First-principles data

When Fe13Si3 in Amm2 is calculated with r2SCAN, the elastic shear modulus is 70.3 GPa, the Young's modulus E is 186 GPa, the Poisson's ratio (μ) is 0.32, the volumetric mass density is 7.27 g/cm3, the modulus of hydrostatic compression is 175 GPa and the universal anisotropic index is 1.4.
When ZnAu2F8 in P21/c is calculated with r2SCAN, the highest polar longitudinal optical phonon frequency is 649 cm^-1.
When Li on Sr's site in Sr2Hf3O8 in C2/m (in the growth that favours it most) is calculated with r²SCAN with HSE06 band edges, the formation energy at the VBM for charge state +1 is 1.96 eV, the formation energy at the VBM for charge state 0 is 2.18 eV and the formation energy at the VBM for charge state -1 is 3.44 eV.
We ran r2SCAN on Ca4Bi2O9 in P-3c1, no. 165 and found that its elastic shear modulus is 50 GPa and its Young's modulus E is 131 GPa.
We ran r2SCAN on LaNiRhGe2 in P4/nmm, no. 129 and found that its volume-normalized absorption cross section of a small nanosphere in water (400–700 nm) is 17 μm²/μm³ and its volume-normalized absorption cross section of a small nanosphere in water (700–1350 nm) is 6.6 μm²/μm³.
We ran r2SCAN on CsUO3Br in P2_1/m, no. 11 and found that its electronic band gap at the r2SCAN level without SOC is 2.12 eV.
When TiSeS in R3m, no. 160 (temperature: 300) is calculated with r²SCAN+rVV10, the κL along the highest-κ direction at room temperature (r2SCAN, BTE) is 4.01 W/m·K, the Tr(κL)/3 of the isotopically pure material at room temperature (BTE, r2SCAN functional) is 3.91 W/m·K, the 4-phonon to total scattering rate ratio for heat-carrying modes (phonon BTE, r2SCAN, 300 K) is 4.0 %, the MFP below which phonons contribute 50% of κ_lat at room temperature (r²SCAN, BTE) is 56.5 nm, the κ_lat along the a axis at room temperature from the phonon Boltzmann equation in r2SCAN is 4.01 W/m·K and the b-axis κl at room temperature obtained by solving the BTE with the r²SCAN functional is 4.01 W/m·K. In the lab, TiSeS (alloy, P-3m1) shows a thermal conductivity of 0.96 W/(m K) (300 K, less the electrons' part).
We ran r2SCAN on Cu2ZnSiS4 in Pc, no. 7 (uniaxially strained by +1% along [100]) (remark: without LO-TO splitting) and found that its highest Γ-point phonon frequency is 507 cm^-1.
When Sn4BiSb2 in R-3m, no. 166 is calculated with r²SCAN+rVV10, the calculated band-gap energy (incl. SOC) is 0.00 eV.
We ran r2SCAN on AsN9 in P21/c and found that its bulk modulus is 8 GPa.
We ran r2SCAN on Zr3PdPt2Zn3 in P-62m, no. 189 and found that its C11 is 219 GPa, its C12 is 122 GPa, its C13 is 134 GPa, its C33 is 165 GPa and its C44 is 68.6 GPa.
When RaCuAmS3 in Cmcm, no. 63 is calculated with r2SCAN, the product of resistivity and electron mean free path along the least favourable axis is 423 ×10⁻¹⁶ Ω m² and the current spin polarisation P is 100 %.
When chalcopyrite CuAlTe2 is calculated with r²SCAN+rVV10, the volumetric mass density is 5.30 g/cm3, the E_compound − E_competing phases is -33 meV atom⁻¹ and the energy of cohesion is 3.60 eV/atom. Experiment gives CuAlTe2 (I-42d) a density of 5.5 g/cm³ (chalcopyrite).
We ran r²SCAN shifted to the HSE06 gap + SOC on Cs5I4Cl in Immm and found that its static refractive index n(0) is 1.68, its electronic contribution to the dielectric constant is 2.83, its index of refraction n for 589 nm light is 1.72, its static electronic birefringence is 0.005, its birefringence at 589 nm is 0.006 and its Abbe number (νd) is 28.
When Re2Ag in Fmmm, no. 69 is calculated with WC, the E_form is 0.46 eV/atom.
When LaMgPdSn2 in I-4m2, no. 119 is calculated with r2SCAN, the Vzz at the Sn nucleus is 11.7 ×10²¹ V/m² and the EFG asymmetry parameter η at the Sn site is 0.62.